Computed values

According to HSE06 hybrid DFT, B on Al's site in alpha-Al2O3 (space group R-3c) (remark: further charges may be stable) has an E(0/2-) - E_VBM of 7.00 eV and an E_CBM - E(0/2-) of 1.10 eV. According to HISS, Pb2GeSn (space group R-3m) has a lowest zone-center optical phonon frequency (negative if imaginary) of 24.80 1/cm. In experiments on Sc2Sb (P4/nmm), the volume is 23.09 Å³/atom (293 K, diffraction). According to r2SCAN meta-GGA, Sc2Sb (space group No. 129) has a V/N of 23.2 Å^3/atom. At the r²SCAN+rVV10 level, HfGeS3 (space group No. 62) (T/K = 300) shows a lattice heat conductivity of 3.8 W m⁻¹ K⁻¹, an isotopically pure lattice thermal conductivity of 3.9 W m⁻¹ K⁻¹, a lattice thermal conductivity including grain-boundary scattering (100 nm grains) of 2.8 W m⁻¹ K⁻¹, a thermal diffusivity α (lattice only) of 2.3 mm²/s, a C_V/V of 1.64 MJ/(m³ K) and a mode-heat-capacity-weighted average anharmonic linewidth as a percentage of frequency of 2.5. At the r2SCAN meta-GGA level, SiCl3 (space group No. 12) shows a Fröhlich-model mass m* of valence-band holes of 5.2 m0 and a m_e* (Fröhlich model) of 1.1 m0. At the PET-MAD-S 1.6 (machine-learned potential) level, BeCu2SnTe4 (space group No. 82) shows a formation energy of -0.25 eV atom⁻¹. At the r²SCAN+rVV10 level, In3Se4 (space group No. 215) shows a stiffness coefficient c11 of 32.2 GPa, a stiffness coefficient c12 of 28.7 GPa and a stiffness coefficient c44 of 4.6 GPa. According to r²SCAN+D3(BJ), Bi3S3O2 (space group No. 139) (+3% strain along the [100] axis, no transverse cell relaxation) has a lowest zone-center optical phonon frequency (negative if imaginary) of -72.51 1/cm. According to r²SCAN+rVV10, melt-quenched amorphous 51HfO2–39TiO2–10ZrO2 (mol%) (remark: a learned potential made the glass) has a density ρ of 6.919 g/cm³, an elastic modulus of 125.722 GPa, a ⟨CN_cation⟩ of 6.075, an average distance between bonded atoms of 2.049 Å and a per-atom formation energy of -3.548 eV atom⁻¹. According to r2SCAN meta-GGA, CaNiPaS4 (space group No. 11) has a Fermi-level DOS including spin-orbit effects of 0.24 per eV per atom. According to PET-OMat-S (machine-learned potential), wurtzite InSb (space group P63mc) has a lowest zone-center optical phonon frequency (negative if imaginary) of 31.08 1/cm. At the r2SCAN meta-GGA level, Mg4Cu2Ga3 (space group No. 12) shows a reflectance at 450 nm of 70 %, a reflectance at 550 nm of 68 %, a reflectance at 633 nm of 65 % and a reflectance at 650 nm of 66 %. According to DFT (PBEsol), NbNi8 (space group I4/mmm) has a V/N of 11.0 Å^3/atom. At the HSE06 hybrid DFT level, K2VS2F (space group No. 10) shows a calculated direct gap E_g^dir of 2.06 eV. At the HSE06 hybrid DFT level, BaAu2SiTe3Se (space group P1) shows a lattice parameter along the a axis of 7.029 Å, a lattice parameter b of 7.111 Å, a unit cell dimension c of 6.990 Å, a density ρ of 6.467 g/cm³, a nearest-neighbor distance averaged over all atoms of 2.578 Å and a minimum distance from Te to its nearest neighbors of 2.525 Å. According to r2SCAN meta-GGA, La2ScPt3Si4 (space group No. 115) (remark: metallic, and in good metals electrons carry most of the heat) has a B/G of 2.29, a longitudinal speed of sound of 4.83 km/s, a transverse wave speed c_T of 2.54 km/s, a mean sound velocity v_m of 2.84 km/s, a Debye temperature of 315 K and a minimum lattice contribution to the thermal conductivity of 0.77 W m⁻¹ K⁻¹. According to r2SCAN meta-GGA, InGaAl2P2SbAs (space group No. 8) (-1% biaxial strain parallel to (010)) has a lattice parameter along the a axis of 15.07 Å, a lattice parameter b of 4.094 Å, a unit cell dimension c of 7.015 Å, a density ρ of 4.304 g/cm³, a nearest-neighbor distance averaged over all atoms of 2.457 Å and a minimum distance from Ga to its nearest neighbors of 2.444 Å. At the DFT (PBEsol) level, ScBi2InO6 (space group No. 146) shows a lattice parameter along the a axis of 5.771 Å, a unit cell dimension c of 14.46 Å, a density ρ of 8.048 g/cm³, a nearest-neighbor distance averaged over all atoms of 2.131 Å and an average nearest-neighbor distance around Bi (CN = 6) of 2.391 Å. According to DFT (PBEsol), Sn3Si4C3 (space group No. 160) (+2% biaxial strain parallel to (0001)) has a V/N of 18.0 Å^3/atom. According to r²SCAN+U, Na2Ba6Mn2Ta2O17 (space group P-3m1) has a magnitude of e²qQ/h at the Mn site of 0.891 MHz, a highest zero-field quadrupole resonance frequency of the Mn nuclei of 0.267 MHz, a principal EFG component V_zz at the Ta site of 0.145 ×10²¹ V/m², a Ta-site field-gradient asymmetry parameter of 0.00, a magnitude of e²qQ/h at the Ta site of 11.1 MHz and a highest zero-field quadrupole resonance frequency of the Ta nuclei of 2.39 MHz. According to r2SCAN meta-GGA, RhPd5Pt6 (space group No. 71) has a Curie point of 368 K, a MFA critical temperature T_c of 490 K, a Θ_CW of 453 K and a magnon energy bandwidth of 835 meV. At the HSE06 hybrid DFT level, oxygen-site carbon (C_O) in melt-quenched amorphous Te33.33O66.67 (averaged over sites) (remark: this method failed its lab check; a learned potential made the glass; only 1 of 6 sites gave a value) shows an effective correlation energy U for charge state +1 of -0.72 eV. According to r2SCAN meta-GGA, CaCu9Zn2 (space group I41/amd) has an unscreened Drude plasma energy of 4.85 eV, a minimum unscreened plasma energy over polarizations of 4.46 eV, a lowest bulk plasmon energy of 11.30 eV, a −ε_1/ε_2 at 633 nm of 2.4, a solar-weighted absorptance of an optically thick sample of 20 % and a visible light transmittance of a 10 nm film of 40 %. According to HSE06 hybrid DFT, Al6As4O15 (space group No. 2) has a calculated bandgap of 5.26 eV.